ZrTiMoO6 (Pc) / r²SCAN+U / elastic constant (C44) 103 GPa / elastic constant (C55) 102 GPa / elastic constant (C66) 208 GPa / elastic constant (C15) -8.1 GPa / elastic constant (C25) 2.2 GPa / elastic constant (C35) -0.7 GPa
Sr$_{2}$AgZn$_{3}$Sn$_{4}$ (#115) / r2SCAN meta-GGA / resistivity times mean free path along worst axis 56.5 ×10⁻¹⁶ Ω m²
tungsten trioxide (#14), at a temperature of 600 K / r2SCAN meta-GGA / frequency below which heat is carried (50%) 88 cm-1 / frequency below which heat is carried (90%) 330 cm-1
BeSiAsP (#9), vacant silicon site (Va$_{Si}$) / r²SCAN with HSE06 band edges (remark: further charges may be stable) / emission width at 300 K (electron capture at charge +1) 0.34 eV
Sc$_{3}$Au$_{2}$Zn (#164) / r2SCAN meta-GGA / interband ε2 (0.5 eV) 88 / interband ε2 (0.75 eV) 29 / interband ε2 (1 eV) 14 / interband ε2 (1.25 eV) 10 / interband ε2 (1.5 eV) 9.8 / interband ε2 (2 eV) 9.6
VPt$_{2}$/AlGaN$_{2}$(10$\bar{1}$0) interface / r2SCAN meta-GGA / interface energy 1.99 J/m²
Nb6FeRh (Pm-3) / r2SCAN meta-GGA / elastic constant (C11) 363 GPa / elastic constant (C12) 107 GPa / elastic constant (C44) 61.3 GPa
neptunium tribromide (#176) / r²SCAN+rVV10 / elastic constant (C11) 50.3 GPa / elastic constant (C12) 19.3 GPa / elastic constant (C13) 33.4 GPa / elastic constant (C33) 62.4 GPa / elastic constant (C44) 30.1 GPa
VWO4 (P-1) / r²SCAN+U / hole mass (at 20° from a) 4.8 m_e / hole mass (at 22° from c) 6.5 m_e / hole mass (at 19° from the normal to the ac plane) 14 m_e
CaMg9Ni3 (C2/m) / r2SCAN meta-GGA / nearest neighbours (Mg–Ni) 2.69 Å / nearest neighbours (Ca–Mg) 3.27 Å
Ho-211 (BaHo$_{2}$CuO$_{5}$) / r2SCAN meta-GGA / rms displacement at 298 K (Cu, a) 0.067 Å / rms displacement at 298 K (Cu, b) 0.063 Å / rms displacement at 298 K (Cu, c) 0.070 Å / rms displacement at 298 K (O, a) 0.079 Å / rms displacement at 298 K (O, b) 0.079 Å / rms displacement at 298 K (O, c) 0.083 Å
barium dititanate (#62), substitutional carbon impurity at the oxygen site (C$_{O}$), 4c position, (x, y, z) = (0.33, 0.25, 0.07), growth chemical potentials minimizing the defect's E$_{form}$ / r²SCAN with HSE06 band edges (remark: further charges may be stable) / formation energy with Fermi level at valence band top (charge -2) 10.41 eV
LiZnP (F-43m) / r2SCAN meta-GGA / rms displacement along one axis at 0 K (Li) 0.085 Å / rms displacement along one axis at 0 K (Zn) 0.046 Å / rms displacement along one axis at 0 K (P) 0.048 Å
trititanium pentoxide (#9) / r²SCAN+U / density 4.25 g/cm³ / energy above competing phases -8 meV/atom; vs measured: Ti3O5 (C2/m): density = 4.21 g/cm³ (298 K)
SnTe$_{5}$ (#12) / r²SCAN+rVV10 / states at Fermi level with spin-orbit coupling 0.23 per eV per atom
C$_{14}$H$_{6}$K$_{2}$O$_{18}$Tb$_{2}$ (#2), vacant carbon site (Va$_{C}$), chemical potentials from equilibrium with the compound's decomposition products, position 2i, (x, y, z) = (0.47, 0.66, 0.96) / r²SCAN+rVV10 with HSE06 band edges (remark: further charges may be stable) / formation energy with Fermi level in mid gap 1.54 eV
Mg2RuZn6 (C2/m) / r2SCAN meta-GGA (remark: elastically unstable) / elastic constant (C44) 1.1 GPa / elastic constant (C55) 45.2 GPa / elastic constant (C66) 37.2 GPa / elastic constant (C15) 1.6 GPa / elastic constant (C25) -0.8 GPa / elastic constant (C35) 17.2 GPa
Pu(IO$_{3}$)$_{4}$ (#86), (110) facet, O-terminated, with I$_{2}$O$_{2}$ beneath / r²SCAN+rVV10 / tensile surface stress averaged over directions 0.1 N/m
ZrNb$_{2}$Ge$_{6}$ (#21) / r2SCAN meta-GGA / formation energy -0.40 eV per atom
Rh$_{2}$Pt$_{4}$Sb (#12) / r2SCAN meta-GGA / colour CIELAB (L*) 86 / colour CIELAB (a*) -1 / colour CIELAB (b*) 4 / colour CIELAB (C*) 4
LiBaYO$_{3}$ (#63) / HSE06 hybrid DFT / calculated band gap 4.54 eV
La$_{2}$RhAg (#11) / r2SCAN meta-GGA / mean interband ε2 from 800 to 2500 nm 29
Zr$_{2}$Al (#140) / MACE-MPA-0 (machine-learned potential) / lowest optical phonon at the zone centre (negative if imaginary) 48.40 cm⁻¹
Zr$_{3}$FeZn$_{2}$ (#65) / r2SCAN meta-GGA / magnetic moment 0.02 μB per atom
magnesium orthotellurate (#148), electrons in the conduction band / r²SCAN with spin–orbit coupling / Seebeck coefficient at 600 K (doping 1e+18 per cm³) -480 μV/K / Seebeck coefficient at 600 K (doping 1e+19 per cm³) -285 μV/K / Seebeck coefficient at 600 K (doping 1e+20 per cm³) -116 μV/K
antifluorite lithium oxide, (110) facet, terminated by half a plane of Li$_{2}$O, with Li$_{2}$O beneath, from the bulk band edges / HSE06 hybrid DFT / surface ionization energy 5.70 eV
BaPd$_{2}$S$_{4}$ (#11), electrons in the conduction band / HSE06 with spin–orbit coupling / Seebeck coefficient at 300 K (doping 1e+18 per cm³) -484 μV/K / Seebeck coefficient at 300 K (doping 1e+19 per cm³) -288 μV/K / Seebeck coefficient at 300 K (doping 1e+20 per cm³) -113 μV/K / Seebeck coefficient at 300 K (doping 1e+21 per cm³) -28 μV/K
ZrMn$_{2}$ (#166) / r2SCAN meta-GGA / formation energy -0.14 eV per atom; vs measured: ZrMn2 (P63/mmc): formation enthalpy = -66.6 kJ/mol (high-temperature drop calorimetry)
scandium pyrogermanate (#227) / r²SCAN+rVV10 / bulk modulus 239 GPa
Mg$_{2}$NiSi (#194) / r2SCAN meta-GGA / states at the Fermi level per eV per atom of its element (Ni 3d) 0.45 / states at the Fermi level per eV per atom of its element (Si 3p) 0.51
MgMoO$_{4}$·H$_{2}$O (#2), interstitial magnesium (Mg$_{i}$) / HSE06 hybrid DFT (remark: further charges may be stable) / transition level above valence band (+2/+1) 3.97 eV / transition level below conduction band (+2/+1) 1.72 eV / transition level above valence band (+1/0) 4.61 eV / transition level below conduction band (+1/0) 1.09 eV
BaSrTa2O7 (Immm), at 300 K / r2SCAN meta-GGA / frequency below which heat is carried (50%) 76 cm-1 / frequency below which heat is carried (90%) 303 cm-1